DFT results

* Tb₃Sb₅O₁₂ (#217): HSE06 (remark: 4f levels left out) calculated band gap 4.24 eV
* LaMn₂AsN₂ (#11): HSE06 calculated band gap 0.00 eV
* GaGeTe (#12), [100] axis strained uniaxially by +0.75%: r2SCAN+rVV10 calculated band gap 0.44 eV
* CsPrZnSeS₂ (#62): r2SCAN+rVV10 (remark: 4f levels left out) calculated band gap 2.75 eV
* Ti₃V₂Al (#65): vdW-DF2 calculated band gap 0.00 eV
* tetragonal SrTiO3 (I4/mcm), +3.6% shear strain between [110] and [001]: DD-RSH-CAM calculated band gap 4.35 eV [expt.: unstrained SrTiO3 (perovskite, I4/mcm): band gap 3.26 eV (single crystal, 3 K, optical absorption)]
* K₂TlVSe₄ (#121): DD-PBE0 calculated band gap 2.46 eV
* K₂PtCl₄ (#123): HSE06 calculated band gap 3.28 eV
* MgTe (#160): GW (G0W0 from r2SCAN) calculated band gap 4.15 eV [expt.: MgTe (phase not stated): band gap 3.49 eV]
* ordered Mg₀.₄Cd₀.₂Zn₀.₄Se (#160), under biaxial strain of +1.5% in the (0001) plane, other dimensions fixed: HSE06 calculated band gap 2.14 eV
* Ca2Pt6ZnB (R-3m): r2SCAN calculated band gap 0.00 eV
* α-Zn₂V₂O₇ (#15), +1.5% [010]/[100] shear strain: optB88-vdW calculated band gap 2.46 eV